{"compound": "SnSe", "space_group": "I4/mmm", "system": "(110) surface, 6.0 Å film", "method": "r²SCAN", "calculated band gap E_g [eV]": 0.4, "experiment": "bulk SnSe (Pnma): band gap 0.9 eV (approximate)"}
{"compound": "Ge1 Se6 Si1 Sn2", "space_group": "#4", "method": "LDA", "remark": "doubtful: it includes the strain energy of another functional's geometry", "energy of mixing ΔE_mix (reference states: SnGeSe₃ and SnSiSe₃, both in space group P21/c) [meV atom⁻¹]": -2.022}
{"compound": "zirconium trisulfide (ZrS₃)", "space_group": "#11", "system": "uniaxial strain ε = -2.25% along [001]", "method": "r2SCAN+D3(BJ)", "cell volume per atom [A^3/atom]": 20}
{"compound": "lithium arsenate (Li₃AsO₄)", "space_group": "#31", "method": "diffusion Monte Carlo on cohesion (with LDA's fixed nodes, against r2SCAN)", "DMC correction to the cohesive energy [eV atom⁻¹]": 0.07}
{"compound": "Sc2SiAs", "space_group": "Cmcm", "method": "r²SCAN", "remark": "metallic, and in good metals electrons carry most of the heat", "K/μ": 1.52, "P-wave velocity V_P [km/s]": 6.56, "shear sound velocity [km/s]": 3.88, "mean sound velocity v_m [km/s]": 4.30, "Debye temperature θ_D [K]": 476, "κ_min [W m⁻¹ K⁻¹]": 1.1}
{"compound": "copper(I) dicyanamide (CuC₂N₃)", "space_group": "#63", "system": "uniaxial strain ε = -1% along [001]", "method": "HSE06+D3", "longest Cu–X distance (X = first-shell neighbor) [angstrom]": 1.808}
{"compound": "strontium diazenide (SrN₂)", "space_group": "#139", "method": "r²SCAN", "rigidity modulus [GPa]": 38, "modulus of elasticity [GPa]": 98}
{"compound": "Ti2AlC MAX phase", "space_group": "P63/mmc", "method": "BEEF-vdW", "ΔH_f [eV atom⁻¹]": -0.7}
{"compound": "Mg2 Zr1", "space_group": "#139", "method": "r²SCAN", "cell volume per atom [A^3/atom]": 23}
{"compound": "Ag3 Al4 Ir6 Rh3", "space_group": "#8", "method": "PET-OMAD-S (machine-learned potential)", "cell volume per atom [A^3/atom]": 14}
{"compound": "eta-Ti₄Cu₂O", "method": "r²SCAN", "shortest Ti–O bond length [angstrom]": 2.12, "shortest Ti–Cu bond length [angstrom]": 2.47}
{"compound": "AlP₀.₇₅Sb₀.₂₅/In₀.₅Al₀.₅P heterojunction, (001) orientation, at the in-plane lattice constant of GaAs", "method": "HSE06 with spin–orbit coupling", "conduction band offset of In₀.₅Al₀.₅P with respect to AlP₀.₇₅Sb₀.₂₅ [eV]": 0.248, "valence band offset of AlP₀.₇₅Sb₀.₂₅ with respect to In₀.₅Al₀.₅P [eV]": 0.447, "calculated band gap E_g of AlP₀.₇₅Sb₀.₂₅ [eV]": 1.504, "calculated band gap E_g of In₀.₅Al₀.₅P [eV]": 2.199}
{"compound": "ilmenite nickel(II) titanate", "space_group": "#148", "system": "Mo_Ti center, 1 in every 8 substituted", "method": "r²SCAN", "remark": "not the ground state; doubtful", "substitutional energy [eV]": 4.3}
{"compound": "B4 Ca1 S7", "space_group": "#31", "system": "B_S center, at (0.24, 0.84, 0.51) on the 4b Wyckoff position", "method": "HSE06", "remark": "further charges may be stable", "transition level ε(-1/-2) measured from the VBM [eV]": 3.11, "transition level ε(-1/-2) measured down from the CBM [eV]": 0.67, "transition level ε(-2/-3) measured from the VBM [eV]": 3.75, "transition level ε(-2/-3) measured down from the CBM [eV]": 0.03}
{"compound": "cubic lithium antimonide", "method": "r²SCAN", "calculated band gap E_g [eV]": 1.2, "experiment": "band gap 1.25 eV (β)"}
{"compound": "Ga2Te3", "space_group": "Cc", "system": "F on Te's site, site 4a at 0.13 0.42 0.36", "method": "HSE06", "transition level ε(+1/-1) measured from the VBM [eV]": 0.65, "transition level ε(+1/-1) measured down from the CBM [eV]": 0.70}
{"compound": "CsNaAc2O4", "space_group": "Cmcm", "method": "HSE06", "calculated min. direct gap [eV]": 4.36, "calculated band-gap energy (incl. SOC) [eV]": 4.08, "calculated direct band gap with SOC [eV]": 4.26}
{"compound": "C1 N3 Ta1 Ti3", "space_group": "#99", "method": "GGA-PBEsol", "lowest optical phonon frequency at Γ (imaginary shown as negative) [cm^-1]": 137.0, "phonon-limited basal-plane resistivity at 300 K [micro-ohm cm]": 22.07, "phonon-limited resistivity along the c axis at 300 K [micro-ohm cm]": 19.42, "λ": 0.887, "electronic MFP λ_e (T = 300 K) [nm]": 3.348}
{"compound": "Bi1 Ge1 O6 Sb1", "space_group": "#149", "method": "r²SCAN", "remark": "signs depend on the cell's orientation", "optical-phonon contribution to the Pockels tensor element r22 [pm/V]": 0.43, "optical-phonon contribution to the Pockels tensor element r41 [pm/V]": -0.11}
{"compound": "SrPt2In5", "space_group": "Immm", "method": "r²SCAN", "absorption cross section per unit volume of a small sphere in water from 400 to 700 nm [μm²/μm³]": 17, "absorption cross section per unit volume of a small sphere in water from 700 to 1350 nm [μm²/μm³]": 3.8}
{"compound": "niobium monoxide (NbO)", "space_group": "#221", "system": "ε_biax = +3% in the (110) plane", "method": "HSEsol+SOC", "calculated band gap E_g [eV]": 0.0, "experiment": "unstrained NbO (Pm-3m): band gap 0 eV (a metal, no gap)"}
{"compound": "Ga7Sb5As2", "space_group": "R3m", "method": "PBE0+SOC", "cell volume per atom [A^3/atom]": 27}
{"compound": "Ag2 Ga1 La1 Sn1", "space_group": "#129", "method": "r²SCAN", "shortest Ag–Ga bond length [angstrom]": 2.60, "shortest Ag–Sn bond length [angstrom]": 2.66, "shortest La–Sn bond length [angstrom]": 3.47}
{"compound": "Ni2 O6 Sb1 Tl1", "space_group": "#146", "method": "r2SCAN+U shifted to the HSE06 gap", "RI (long-wavelength limit)": 2.20, "high-frequency dielectric constant ε_∞": 4.84, "index of refraction at 589 nm": 2.34, "static electronic birefringence": 0.064, "Δn(589 nm)": 0.082, "direct absorption onset at α = 1 μm⁻¹ [eV]": 2.36}
{"compound": "Al8 Mn5", "space_group": "#160", "system": "Ni_Mn center (next to 8 Al and 4 Mn), 1 in every 10 substituted", "method": "PBEsol+DMFT", "highest long-lived on-site d-electron moment in the paramagnetic (PM) phase [μB]": 0.643, "maximum equal-time d-shell moment [μB]": 2.083}
{"compound": "HfSn4Se10", "space_group": "P-3m1", "system": "-1% biaxial strain in the (0001) plane", "method": "HSE06@PBE", "calculated band gap E_g [eV]": 1.1}
{"compound": "Hf1 N2 Ti3", "space_group": "#38", "method": "r²SCAN", "interband contribution to ε_2 at 0.5 eV": 30, "interband contribution to ε_2 at 0.75 eV": 28, "interband contribution to ε_2 at 1 eV": 26, "interband contribution to ε_2 at 1.25 eV": 21, "interband contribution to ε_2 at 1.5 eV": 17, "interband contribution to ε_2 at 2 eV": 18}
{"compound": "CuCmOTe", "space_group": "P4/nmm", "method": "r²SCAN", "electron mass m* in the basal (ab) plane [m_e]": 1.6, "electron effective mass along the c axis [m_e]": 1.4}
{"compound": "NbMo5Pt2", "space_group": "P-4m2", "method": "LDA", "DOS within ~0.2 eV of E_F [states/eV per atom]": 1.140}
{"compound": "indium bismuthide (InBi)", "space_group": "#71", "method": "r2SCAN+rVV10", "average Bader volume per In atom [Å3]": 25.5, "average Bader volume per Bi atom [Å3]": 33.1}
{"compound": "O5 Y2 Zr1(310) surface", "space_group": "#15", "method": "G0W0 from r2SCAN, with the vacuum from r2SCAN", "surface ionisation potential of the most stable crystal face from one-shot GW [eV]": 7.77, "depth of the G0W0 conduction band minimum below the vacuum level at the most stable surface [eV]": 2.39}
{"compound": "Ge1 In1 La1 S4", "space_group": "#4", "method": "r2SCAN with spin–orbit coupling", "900 K conductivity-to-relaxation-time ratio (undoped) [×10¹⁸ per Ω m s]": 0.00019}